Co<sub>4</sub>Nb<sub>2</sub>O<sub>9</sub> [P-3c1, #165] by DFT-HSE06 -> calculated electronic band gap 3.49 eV
wurtzite BeO [P6<sub>3</sub>mc, #186], +2% uniaxial strain along [11-20], other dimensions held by DFT-HSE06 -> calculated electronic band gap 9.27 eV; vs experiment: unstrained BeO (wurtzite, P63mc): band gap = 10.6 eV